{"formula": "SrAcAgSe3", "sg": "P2_1/m", "xc": "r2SCAN+rVV10", "nearest neighbours (Ag–Se) [Å]": 2.70, "nearest neighbours (Ac–Se) [Å]": 3.07, "nearest neighbours (Sr–Se) [Å]": 3.19}
{"formula": "CdZn3Te4", "sg": "P-43m", "case": "H_{i}", "xc": "r2SCAN+rVV10 with HSE06 band edges", "transition level above valence band (+1/-1) [eV]": 1.02, "transition level below conduction band (+1/-1) [eV]": 1.02}
{"formula": "CaO", "case": "structure from r2SCAN relaxation", "xc": "DD-r2SCANH", "calculated band gap [eV]": 6.7, "measured": "band gap = 7.0 eV"}
{"formula": "(NH4)2ReI6", "sg": "P4/mnc", "xc": "r2SCAN+rVV10", "electrons per atom (filled shells, N 2p)": 4.2, "band centre from the valence band top (filled shells, N 2p) [eV]": -9.34, "electrons per atom (filled shells, H 1s)": 0.5, "band centre from the valence band top (filled shells, H 1s) [eV]": -9.33, "electrons per atom (filled shells, Re 5d)": 5.6, "band centre from the valence band top (filled shells, Re 5d) [eV]": -2.69}
{"formula": "Al2TiO5", "sg": "Cmc2_1", "case": "Si_{Al} (site 1 of 2), on 1 of 12 sublattice sites", "xc": "PBEsol+DMFT", "largest lasting moment of a d shell in the paramagnet [μB]": 0.944, "largest instantaneous moment of a d shell [μB]": 1.397}
{"formula": "K3SrCe2O6", "sg": "C2/m", "xc": "r2SCAN+U", "site moments (Ce) [μB]": 0.49}
{"formula": "MoRhCu", "sg": "Imm2", "xc": "r²SCAN", "formation energy [eV per atom]": 0.0}
{"formula": "MoWRe2S4Te4", "sg": "Cm", "xc": "rVV10", "formation energy [eV per atom]": -0.3}
{"formula": "CsRb2Au3", "sg": "P4/mmm", "xc": "r²SCAN", "calculated least direct gap [eV]": 1.84, "calculated band gap with spin-orbit coupling [eV]": 0.74}
{"formula": "MgNi(TeO3)2", "sg": "C2/c", "xc": "HSE06", "calculated band gap [eV]": 3.8}
{"formula": "PdCu4", "sg": "P4_2/m", "xc": "r²SCAN", "density [g/cm³]": 9.80, "energy above competing phases [meV/atom]": 14, "cohesive energy [eV/atom]": 4.00, "states at Fermi level [per eV per atom]": 0.30}
{"formula": "Ca2Sb", "sg": "I4/mmm", "xc": "r2SCAN with spin–orbit coupling", "remark": "The undoped crystal's own electrons and holes change the coefficient by 10 μV/K or more up to 10²⁰ per cm³ at 300 K, up to 10²¹ at 600 K and up to 10²¹ at 900 K, and the second set's often at heavier doping and lower temperature too. Those values, of which some even have their sign reversed, hang on the gap, and on giving electrons and holes the same relaxation time. r2SCAN usually makes a gap too narrow. HSE06 gives these bands a gap of 0.43 eV", "undoped conductivity over relaxation time (a, 300 K) [×10¹⁸ per Ω m s]": 1.1, "undoped conductivity over relaxation time (a, 600 K) [×10¹⁸ per Ω m s]": 5.6, "undoped conductivity over relaxation time (a, 900 K) [×10¹⁸ per Ω m s]": 11, "undoped conductivity over relaxation time (c, 300 K) [×10¹⁸ per Ω m s]": 0.28, "undoped conductivity over relaxation time (c, 600 K) [×10¹⁸ per Ω m s]": 0.96, "undoped conductivity over relaxation time (c, 900 K) [×10¹⁸ per Ω m s]": 1.5}
{"formula": "GaSb0.756As0.244", "sg": "F-43m", "case": "random alloy", "xc": "HSE06", "calculated band gap with spin-orbit coupling [eV]": 0.63, "calculated gap bowing [eV]": 1.08}
{"formula": "Pt5Ag", "sg": "P4/mmm", "xc": "HSE12", "volume [Å³ per atom]": 15}
{"formula": "Sc4Ni2InGe4", "sg": "C2/m", "xc": "r²SCAN", "interband ε2 (0.5 eV)": 45, "interband ε2 (0.75 eV)": 29, "interband ε2 (1 eV)": 28, "interband ε2 (1.25 eV)": 27, "interband ε2 (1.5 eV)": 23, "interband ε2 (2 eV)": 20}
{"formula": "In4GaSb5", "sg": "R-3m", "xc": "PET-MAD-S 1.6 (machine-learned potential)", "lowest optical phonon at the zone centre (negative if imaginary) [cm⁻¹]": 37.56}